When LiIO3 (E2_3, P63, 10 atoms per cell) is measured, the cell volume V is 134.5 Å³.
When Na2C3O4N8H6 (P-1, 46 atoms per cell, 153 K, diffraction) is measured, the cell volume V is 495.4 Å³.
When CaInPt (Pnma, 12 atoms per cell, diffraction) is measured, the cell volume V is 266 Å³.
When Rb2MnF6 (cubic, K2PtCl6 type, Fm-3m, 36 atoms per cell, X-ray powder diffraction) is measured, the cell volume V is 599.1 Å³.
When ZrO2 (tetragonal, P42/nmc, Z = 2) is measured, the cell volume V is 67.1 Å³.
Researchers measured Ba5P5I3 (C2/m, Z = 4, diffraction) and found that its cell volume V is 1835 Å³.
When CoS (NiAs type, P63/mmc, Z = 2) is measured, the cell volume V is 50.97 Å³.
When Zn (hcp, P63/mmc, 2 atoms per cell) is measured, the cell volume V is 30.25 Å³.